Computed values

[r2SCAN+U] La3CoO6 in Cmc21: rms displacement along one axis at 298 K (La) = 0.075 Å, rms displacement along one axis at 298 K (Co) = 0.077 Å, rms displacement along one axis at 298 K (O) = 0.092 Å
[r2SCAN+rVV10] C17H15N5O2 in P1: volume = 9 Å³/atom; vs lab value: volume 9.47 Å³/atom (120 K, diffraction)